Computed values

Q: What does r2SCAN with HSE06 band edges give for O vacancy in BiB3O6 (space group Pca21) (site 4a at 0.21 0.31 0.54, in the growth that favours it most)?
A: The charge-state +2 formation energy (E_F at the VB maximum) is -4.55 eV, the charge-state +1 formation energy (E_F at the VB maximum) is -0.88 eV, the charge-state 0 formation energy (E_F at the VB maximum) is 2.53 eV, the charge-state -1 formation energy (E_F at the VB maximum) is 7.27 eV and the charge-state -2 formation energy (E_F at the VB maximum) is 12.08 eV.

Q: What does r2SCAN, against HSE06's band edges give for As on Si's site in Si2ON2 (space group Cmc21)?
A: The donor transition level below the conduction band minimum is 2.99 eV, the acceptor ionization energy is 3.62 eV and the distance of the deepest charge transition level from the closer band edge is 2.99 eV.

Q: What does r²SCAN give for orthorhombic Ni4GaGe3 (nickel gallium germanide) (space group Pmc2_1, No. 26)?
A: The plasma energy ħω_p is 4.46 eV, the root-mean-square Fermi velocity is 4.93 ×10⁵ m/s, the λ × ρ_0 is 13.5 ×10⁻¹⁶ Ω m², the minimum plasma frequency is 2.85 eV, the ħω_p (max) is 6.01 eV and the ρλ along the most favorable axis is 8.75 ×10⁻¹⁶ Ω m².

Task: estimate the r²SCAN result for the (011) surface of Ag2CdZn3Ga2S8 (space group P1) (ending in Ag over S, from the bulk band edges).
Answer: surface EA 4.2 eV

Q: What does r²SCAN give for MgGa2 (space group P6/mmm)?
A: The width of the energy range where the principal components of Re ε differ in sign is 0.00 eV and the avg. Im ε_inter for λ from 800 to 2500 nm is 52.

Task: estimate the r²SCAN result for monoclinic Ti3NiPd3As4 (titanium nickel palladium arsenide) (space group Pm, No. 6).
Answer: occupation n_3d per Ti atom 2.9, barycentre of the filled part of the Ti 3d band referenced to the Fermi energy -2.28 eV, occupation n_3d per Ni atom 8.9, barycentre of the filled part of the Ni 3d band referenced to the Fermi energy -2.15 eV, occupation n_4d per Pd atom 9.1 and barycentre of the filled part of the Pd 4d band referenced to the Fermi energy -3.86 eV

Task: estimate the HSE06 with spin-orbit coupling result for hexagonal GaTe (space group P63/mmc).
Answer: n-region electron density-of-states mass m_de 0.59 m0 and calculated E_g^dir − E_g 0.62 eV

Q: What does r2SCAN+rVV10 give for CaFe2O4-type BaLa2O4?
A: The compression modulus is 84 GPa.

Q: What does revTPSS give for pyrochlore Lu2V2O7 (space group Fd-3m, No. 227) (at 9 GPa)?
A: The electronic DOS in a window of about ±0.4 eV centered on the Fermi energy is 0.302 states/eV per atom, the spin polarisation in the vicinity of the Fermi level is 99.10 % and the maximum atom-resolved spin moment is 0.973 Bohr magnetons.
When Lu2V2O7 (Fd-3m) at ambient pressure is measured, the ordered moment is 0.95 μB (powder, for V, 5 K, SQUID saturation moment per V).

Q: What does r²SCAN give for orthorhombic Co2Ga intermetallic (space group Pnma, No. 62) (remark: metallic, and in good metals electrons carry most of the heat)?
A: The B/G is 2.40, the longitudinal sound velocity is 5.40 km/s, the S-wave velocity V_S is 2.79 km/s, the Debye-averaged speed of sound is 3.13 km/s, the Debye temperature (Θ_D) is 408 K and the κ_min is 1.2 W/(m·K).

Task: estimate the r2SCAN shifted to the HSE06 gap+SOC result for orthorhombic Cs2ZnPo2 (space group Ibam, No. 72).
Answer: refractive index at 589 nm for light polarized along a 2.73, refractive index at 589 nm for light polarized along b 2.78 and n_c(589 nm) 3.08

Task: estimate the r2SCAN+rVV10 result for SrTiO3 (100) on top of rhombohedral LaAlO3 (01-12), fit 3.
Answer: shortest distance across the interface 1.78 angstrom

Q: What does r²SCAN give for MgHgO2 (space group R-3m)?
A: The rigidity modulus is 29.5 GPa, the Young modulus is 81.0 GPa, the Poisson's ratio ν is 0.37, the ρ_calc is 8.00 g/cm3, the modulus of hydrostatic compression is 96.6 GPa and the universal anisotropic index is 25.

Task: estimate the r²SCAN result for HfZr2Pd4As4 (space group Pm).
Answer: elastic tensor component C46 -0.5 GPa

Q: What does PET-OMAD-S (machine-learned potential) give for hexagonal ScNb2B6 (scandium niobium boride) (space group P6/mmm, No. 191)?
A: The enthalpy of formation is -0.9 eV per atom.

Task: estimate the r2SCAN+rVV10 result for Bi3AsTe6 (space group R3m).
Answer: elastic tensor component C11 74.5 GPa, elastic tensor component C12 19.5 GPa, elastic tensor component C13 18.8 GPa, elastic tensor component C33 32.0 GPa, elastic tensor component C44 20.3 GPa and elastic tensor component C14 10.5 GPa

Task: estimate the r²SCAN result for tetragonal MgPd7As2 (magnesium palladium arsenide) (space group I4/mmm, No. 139).
Answer: ε″ (interband, 0.5 eV) 60, ε″ (interband, 0.75 eV) 40, ε″ (interband, 1 eV) 36, ε″ (interband, 1.25 eV) 28, ε″ (interband, 1.5 eV) 26 and ε″ (interband, 2 eV) 18

Task: estimate the HSE06 result for rhombohedral Cr6SnSi (chromium tin silicide) (space group R-3, No. 148).
Answer: electronic DOS in a window of about ±0.4 eV centered on the Fermi energy 0.619 states/eV per atom

Task: estimate the PBEsol result for Al6PAs5 (space group C222).
Answer: wavenumber of the lowest-lying optical phonon at the Brillouin zone centre (negative if imaginary) 88.47 cm⁻¹, ε_∞ (isotropic average) 9.325, directionally averaged lattice thermal conductivity κ_L at 300 K 42.11 W/(m·K), isotopically pure lattice thermal conductivity κ_pure at 300 K, averaged over x, y and z 42.11 W/(m·K) and long-wavelength refractive index n_∞ averaged over polarisation directions 3.054

Task: estimate the r2SCAN+rVV10 result for rhombohedral ZrP2Se6 (space group R3, No. 146) (at 300 K).
Answer: median heat-carrier speed in the least thermally conductive direction 1.3 km/s and median heat-carrier lifetime in the least thermally conductive direction 32 ps

Q: What does r²SCAN give for CuAlGeS4 (space group I-4) (at 600 K)?
A: The phonon frequency below which 50% of the heat is carried for a grain size of 100 nm is 53 cm⁻¹ and the phonon frequency below which 90% of the heat is carried for a grain size of 100 nm is 81 cm⁻¹.

Task: estimate the MACE-MPA-0 (machine-learned potential) result for neutral antisite Ag on the Mg sublattice in rhombohedral MgAg3Ga3 intermetallic (space group R-3, No. 148) (28-atom cell, from the pure elements).
Answer: formation energy E_f 0.5 eV

Task: estimate the r²SCAN result for verneite (Na2Ca3Al2F14).
Answer: ε_∞ 1.98, ionic permittivity 5.05, refractive index (RI) 1.41, optical anisotropy Δn 0.000, sub-bandgap reflectance 0.028 and high-frequency polarizability α_∞ 15.6 Å³ per formula unit

Task: estimate the r2SCAN+rVV10 result for the valentinite-type Sb2O3 (100)–TiN (001) interface (remark: this method failed its lab check).
Answer: work of separation 0.41 J/m^2, metal–substrate work of adhesion W_a (not exceeding 2σ_metal) 0.41 J/m^2 and Young–Dupré contact angle 140 degrees

Task: estimate the r²SCAN result for tetragonal GeSiS4 (space group I-4, No. 82) (remark: signs depend on the cell's orientation).
Answer: electronic EO coefficient r63^el -2.85 pm/V, electronic EO coefficient r41^el -2.74 pm/V, electronic EO coefficient r13^el 1.35 pm/V and electronic EO coefficient r51^el 1.30 pm/V

Task: estimate the r²SCAN result for InAlO3 (space group Pnma).
Answer: Fröhlich polaron constant α of conduction electrons 1.56, electron polaron binding energy 112 meV, polaronic electron mass 0.40 m0 and average LO phonon energy 70 meV

Q: What does r²SCAN give for monoclinic Ba2Pd(OH)6 (space group P2_1/c, No. 14)?
A: The hole effective mass at 4 degrees from the crystallographic a direction is 20 m0, the hole eff. mass (b direction) is 29 m0 and the m_h* (4° from c*) is 39 m0.

Q: What does r²SCAN give for a (1 0 0) slab of tetragonal ThFe4P2 (thorium iron phosphide) (space group P4_2/mnm, No. 136)?
A: The vacuum work function is 4.3 eV.

Task: estimate the r2SCANh result for cubic In4GeS4 (space group Pa-3, No. 205).
Answer: ε_∞ 6.99, frequency of the lowest Γ-point optical mode 45 cm⁻¹ and maximum zone-center phonon frequency with LO-TO splitting 336 cm⁻¹

Q: What does r²SCAN give for orthorhombic ScPtSi (scandium platinum silicide) (space group Pnma, No. 62)?
A: The direction-averaged coefficient of linear thermal expansion (CLTE) at 300 K is 8.8 10⁻⁶/K, the linear thermal expansivity α averaged over the range 300–1000 K is 9.4 10⁻⁶/K, the fully quasi-harmonic thermal expansion coefficient at 300 K is 9.2 10⁻⁶/K, the thermodynamic Gruneisen parameter (300 K) is 1.77, the thermal pressure slope α_V·K_T at 300 K is 4.1 MPa/K and the volumetric expansion from zero-point vibrations relative to the static lattice is 0.42 % of volume.

Q: What does r²SCAN give for monoclinic NiOF3 (space group C2/m, No. 12) (-1.6% uniaxial strain along [010])?
A: The maximum atom-resolved spin moment is 2.045 Bohr magnetons.

Q: What does r2SCAN+rVV10 give for non-crystalline Se0.72As0.28 (remark: a learned potential made the glass)?
A: The density d is 4.33 g/cm3.